DFT results

orthorhombic Ba2SiO4 (space group Pnma); r2SCAN0, of the electrons alone, at long wavelengths; optical anisotropy Δn 0.027; refractive index 1.764 [measured: refractive index 1.81 (at 589 nm, least principal value, immersion)]
MgY₂HfO₆ (space group No. 14), nitrogen substitutional on oxygen (site 3 of 3), on 1 of 24 sublattice sites; SevenNet-0+D3(BJ) (machine-learned potential); energy of substitution 4.75 eV
BeO (space group P42/mnm); r²SCAN; position of the strongest Raman peak 520 cm^-1; percentage contribution of the strongest mode to the total integrated Raman intensity 50; Raman scattering efficiency of the most intense mode 11 ×10⁻⁹ per cm per sr; Raman scattering efficiency dS/dΩ summed over all modes 21 ×10⁻⁹ per cm per sr; orientationally averaged clamped-ion permittivity 2.88 [measured: BeO (wurtzite, P63mc): electronic permittivity 3]
4H-ZnSe; r²SCAN; hull distance 0.0 meV/atom; cohesive energy 2.85 eV/atom; ρ 5.27 g/cm3 [measured: ZnSe (F-43m): density 5.27 g/cm³ (300 K); ZnSe (zincblende, F-43m): cohesive energy 2.7 eV per atom]
GeP₂S₆ (space group No. 146), start: r²SCAN; G0W0 from r2SCAN; minimum direct band gap Eg (G0W0 on r2SCAN) 2.19 eV; r2SCAN-based G0W0 direct–fundamental gap difference 0.22 eV
ordered Mg₀.₅Cd₀.₅Te (space group No. 115), tellurium self-interstitial; HSE06; (+/2+) CTL above the VBM 0.19 eV; (+/2+) CTL below the CBM 2.18 eV; (0/+) CTL above the VBM 0.31 eV; (0/+) CTL below the CBM 2.06 eV
Ta₂W₃Mo₄ (space group No. 164); r²SCAN; volume 16.1 Å^3/atom
Hf3Si (space group Pm-3n); r²SCAN; R(450 nm) 52 %; R(550 nm) 57 %; R(633 nm) 58 %; R(650 nm) 58 %
ErCo9Si2 (space group I41/amd); r²SCAN; Er 5d electron count per atom (filled states) 2.3; erbium 5d band centre (filled states only, Fermi level at zero) -2.84 eV; Co 3d electron count per atom (filled states) 7.8; cobalt 3d band centre (filled states only, Fermi level at zero) -2.55 eV; Si 3p electron count per atom (filled states) 3.2; silicon 3p band centre (filled states only, Fermi level at zero) -4.81 eV
La₃As₂S (space group No. 71); r2SCAN+rVV10; 5d-projected local density of states at the Fermi level per eV per lanthanum atom 0.44; 4f-projected local density of states at the Fermi level per eV per lanthanum atom 0.073; 4s-projected local density of states at the Fermi level per eV per arsenic atom 0.001; 4p-projected local density of states at the Fermi level per eV per arsenic atom 0.076; 3p-projected local density of states at the Fermi level per eV per sulfur atom 0.038
MnSeS (space group No. 164), 2/2 superlattice; rev-vdW-DF2; heat of formation -0.57 eV/atom
Tl₄Pu₃TiS₈ (space group No. 166); r2SCAN+rVV10 shifted to the HSE06 gap; ordinary refractive index at 589 nm 4.07; refractive index at 589 nm for light polarized along c 3.09
MgYPd₂ (space group No. 225), lattice parameters set to MgYAu₂ values; SCAN+rVV10; mean density of states in a window of roughly ±0.2 eV centred on EF 0.501 states/eV per atom; mean Fermi velocity ⟨vF⟩ 7.315 10⁵ m/s
P4₁2₁2 TeO₂ (110) with a F4̄3m BeTe (111)A overlayer, lattice match 4; r2SCAN+rVV10 with HSE06 band edges; valence band offset ΔEv (positive if lower in TeO₂) 2.23 eV; conduction band offset ΔEc (positive if lower in TeO₂) 0.489 eV
amorphous ZnO-SiO₂ (26 mol% SiO₂, balance ZnO); r2SCAN+rVV10 (remark: a learned potential made the glass); mass density 4.50 g/cm3
P6̄m2 WN (0001)/F4̄3m GaP (111)B Schottky contact; r2SCAN+rVV10 with HSE06 band edges (remark: this method failed a lab check: a barrier's change between two metals on one substrate); electron Schottky barrier 0.77 eV; hole Schottky barrier 1.45 eV
Zn₂Ga₂O₅ (space group No. 160); r²SCAN (remark: signs depend on the cell's orientation); frequency-doubling coefficient d22 -1.37 pm/V; frequency-doubling coefficient d33 -0.37 pm/V; frequency-doubling coefficient d31 -0.01 pm/V
C4H16Cl2N2O10 (space group P21/c); r2SCAN+rVV10; mean Bader basin volume V_Bader of C 7.8 Å3; mean Bader basin volume V_Bader of H 3.8 Å3; mean Bader basin volume V_Bader of O 16.6 Å3; mean Bader basin volume V_Bader of N 10.1 Å3; mean Bader basin volume V_Bader of Cl 5.4 Å3
Sr₃Ni₄Al₂ (space group No. 12); r²SCAN; bulk elastic modulus 47 GPa
zinc-blende GaP, interstitial bromine diffusion, -1 charge state; r²SCAN (remark: The lowest form's or the saddle's largest moves, in the smaller cell and then in HSE06, add up to over 0.8 Å, so HSE06's value is less sure); energy barrier for three-dimensional migration 1.14 eV
ordered Ga₀.₇₅Al₀.₂₅P (space group No. 215), oxygen substitutional on phosphorus; HSE06; free-to-bound emission linewidth at room temperature (hole capture in charge state 0) 0.33 eV
RbRh₅S₈ (space group No. 12); r2SCAN + spin-orbit coupling; electronic band gap at the r2SCAN+SOC level 0.68 eV
NaPaPd₆ (space group No. 123); r²SCAN; ρ 11.19 g/cm3; signed distance to the hull of all other phases (positive above) -51 meV/atom; cohesive energy 4.59 eV/atom; N(EF) 0.34 per eV per atom
Na2UO4 (space group Pbam), +4.5% shear strain between [100] and [010]; PBEsol; low-frequency dielectric constant 10.8
Ag3FeF8 (space group P1), (100) surface, ending in 4 F over Ag2Fe, from the bulk band edges; HSE06; surface ionization potential (IP) 9.08 eV
Mn3Co2 (space group R-3m); r²SCAN; largest on-site spin moment (sphere-integrated) 3.41 μ_B
NiRu₂ (space group No. 63); r²SCAN; average partial charge on nickel by Bader partitioning 0.00 e; average partial charge on ruthenium by Bader partitioning 0.00 e
Sc₂MnPt₉ (space group No. 139), I4/mmm-ordered, unlike-pair fraction 56%; PBEsol; net magnetic moment μ 0.32 μ_B/atom
elpasolite Rb₂NaHoF₆; r²SCAN (remark: 4f levels left out); hull distance 0.0 meV/atom; ρ 4.60 g/cm3
NaYSn₂Cl₈ (space group No. 10); r2SCAN+rVV10 shifted to the HSE06 gap; long-wavelength index of refraction 1.93; ε∞ 3.74; refractive index at 589 nm 2.00; static electronic birefringence 0.016; birefringence value (Δn) at λ = 589 nm 0.025; reciprocal dispersive power 18
FeCo₃B₂ (space group No. 42); PBEsol+DMFT; largest long-lived d-shell local moment in the paramagnetic state 1.470 μ_B; largest instantaneous d-shell moment m_inst 2.164 μ_B; ratio of the quasiparticle effective mass to the band mass 2.242
BaSrMgAsP (space group No. 36); HSE06 + spin-orbit coupling; undoped thermopower S at 900 K with relaxation time inversely proportional to the DOS -726 μV/K